Simulation summary

- orthorhombic calcium dioxide (CaO$_{2}$) (Immm): r2SCAN meta-GGA bulk modulus B 102 GPa
- monoclinic ZnBa$_{2}$PN (P2$_{1}$/m): r²SCAN+rVV10 bulk modulus B 50 GPa
- MgZrGa2 (P4/mmm): r2SCAN meta-GGA bulk modulus B 93 GPa
- monoclinic Ta$_{2}$Sr$_{3}$O$_{8}$ (C2/c): r2SCAN meta-GGA bulk modulus B 95 GPa
- hexagonal In$_{3}$Pt$_{2}$Y (P6/mmm): r2SCAN meta-GGA bulk modulus B 112 GPa
- orthorhombic IrMgO$_{4}$ (Pnc2): r2SCAN meta-GGA bulk modulus B 162 GPa
- rhombohedral NiCaF$_{6}$ (R-3): r²SCAN+U bulk modulus B 28 GPa
- tetragonal WTi$_{3}$Zr$_{2}$C$_{6}$ (P4/mmm): GGA-PBEsol bulk modulus B 269 GPa
- HgCd2S3 (Cc): r²SCAN+rVV10 bulk modulus B 63 GPa
- InAlP2 (P41212): r²SCAN+rVV10 bulk modulus B 72 GPa
- orthorhombic Os$_{2}$Ru (Cmcm): r2SCAN meta-GGA bulk modulus B 401 GPa
- monoclinic Pb$_{13}$Ga$_{2}$Y$_{5}$ (Pm): r2SCAN meta-GGA bulk modulus B 54 GPa
- rhombohedral Zn$_{2}$Au$_{4}$CuSr (R-3m): r2SCAN meta-GGA bulk modulus B 82 GPa
- Y2Cu2Sn2Se5S (P1): GGA-PBEsol bulk modulus B 43 GPa
- cubic bismuth silicon oxide (Bi$_{12}$SiO$_{20}$) (I23): PET-OMAD, Reuss's bound at 300 K, on a structure that the potential relaxed and DFT didn't bulk modulus B 57 GPa [expt.: bulk modulus = 63 GPa (powder, synchrotron X-ray diffraction under pressure)]
- SmCoGa4 (Cmcm): r2SCAN meta-GGA bulk modulus B 96 GPa